Simulation summary

Calculations on the junction between InAsP (P content 43.75%) and Al0.6875Ga0.3125As0.375Sb0.625 on GaSb(001) with HSE06 + spin-orbit coupling yield a CBM of Al0.6875Ga0.3125As0.375Sb0.625 relative to InAs0.5625P0.4375 of 0.959 eV, a VBM of InAs0.5625P0.4375 relative to Al0.6875Ga0.3125As0.375Sb0.625 of -0.320 eV, a calculated band gap of InAs0.5625P0.4375 of 0.565 eV and a calculated band gap of Al0.6875Ga0.3125As0.375Sb0.625 of 1.203 eV.

With DFT (r2SCAN), we obtain for MgPtAl (space group P63/mmc) a formation energy of -0.9 eV per atom.

Calculations on a Rh3Pd electrode on amorphous Al2O3 with r²SCAN with HSE06 band edges (remark: a learned potential made the glass; doubtful) yield a p-type Schottky barrier of 3.561 eV.

With hybrid DFT (HSE06), we obtain for Sr on Zr's site next to Y on Zr's site in monoclinic ZrO2 (space group P21/c) (remark: the host may rearrange around Sr_Zr–Y_Zr(0); the host may rearrange around Sr_Zr(0)) a binding energy of the complex for neutral defects (positive = bound) of 0.85 eV.

With r²SCAN+D3(BJ), we obtain for HfSeTe (space group C2) a theoretical density of 7.344 g cm⁻³, a mean distance to the closest neighbouring atom of 2.657 Å, a cell length a of 12.95 Å, a b-axis length of 7.332 Å, a unit cell dimension c of 3.839 Å and an angle β between the conventional lattice vectors a and c of 107.2 °.

With r²SCAN+rVV10, we obtain for C3H2AgN3O3 (space group P21/c) a cell volume per atom of 10 Å3/atom. Experimentally, C3H2AgN3O3 (P21/c) has a volume of 10.84 Å³/atom (123 K, diffraction).

Calculations on α-tin selenide with r²SCAN+D3 yield a G (polycrystalline average) of 19.0 GPa, an E (polycrystalline average) of 46.1 GPa, a Poisson's ratio (polycrystalline average) of 0.212, an elastic tensor component C11 of 50.3 GPa, an elastic tensor component C12 of 8.7 GPa and an elastic tensor component C13 of 13.7 GPa. Measurements on it find a shear modulus of 16 GPa (α), a Young's modulus of 39 GPa (α) and a Poisson's ratio of 0.37 (ultrasonic pulse echo).

Calculations on magnesium gallium selenide (space group I-42m) with hybrid DFT (HSE06) yield a calculated minimum direct band gap of 2.21 eV, a calculated band gap with SOC of 2.08 eV and a calculated smallest same-k valence-to-conduction gap with SOC of 2.08 eV. In experiments on MgGa2Se4 (defect chalcopyrite-like, tetragonal, I-4), the band gap is 2.96 eV (powder, 300 K, UV-Vis-NIR diffuse reflectance).

Calculations on La4Ni3Ge8 (space group Pmm2) with DFT (r2SCAN) yield an elastic stiffness constant C44 of 56.0 GPa, an elastic stiffness constant C55 of 62.7 GPa and an elastic stiffness constant C66 of 51.5 GPa.

With DFT (r2SCAN), we obtain for a dilute Hf solute in Pt2Sn3 (space group P63/mmc) (remark: it replaces Sn; with a chemical potential of -0.13 eV for the replaced atom) a solution energy relative to the elemental solute of -1.30 eV.

With DFT (PBEsol), we obtain for MgPt2In (space group P4/mmm) a cell volume per atom of 16 Å3/atom.

With DFT (r2SCAN), we obtain for Ti3CP (space group Cmcm) a L* of 76, a color coordinate a* of 0.00, a colour coordinate b* of 6 and a CIELAB chroma of 6.

Calculations on the (10-1) surface of C6H2Cl3OTl (space group C2/c) (H termination above Cl, from the bulk band edges) with r²SCAN+rVV10 yield a surface ionization energy of 5.2 eV.

With r²SCAN with HSE06 band edges, we obtain for substitutional As on the Te site in RhGeTe (space group Pbca) (under the most favorable growth conditions for the defect) an E_f(q = 0, EF = E_VBM) of 0.97 eV and an E_f(q = -1, EF = E_VBM) of 0.99 eV.

With DFT (r2SCAN), we obtain for Ta2Cr3Ge (space group R-3m) a germanium 4p occupation number per atom of 3.0 and a centroid of the occupied Ge 4p PDOS (EF = 0) of -4.46 eV.

Calculations on free carriers (electrons) in ordered MgTe0.75S0.25 (space group Pmn21) with r²SCAN + spin-orbit coupling yield a S (300 K, doping 1e+18 cm⁻³) of -302 uV/K, a S (300 K, doping 1e+19 cm⁻³) of -127 uV/K and a S (300 K, doping 1e+20 cm⁻³) of -35 uV/K.